Formula, Space group, Case, measured, Method, Remark, Highest zone-center phonon frequency [cm⁻¹]
As6Ga5In, P31m, +1.5% strain applied along the [11-20] axis, -, PBEsol, without LO-TO splitting, 264
BaO3Sb, R-3, biaxially strained by -0.75% in the (11-20) plane, "unstrained BaO3Sb (breathing-distorted cubic perovskite, Fm-3m): highest zone-centre phonon 672 cm⁻¹ (powder, Raman scattering)", SevenNet-0 (machine-learned potential), without LO-TO splitting, 429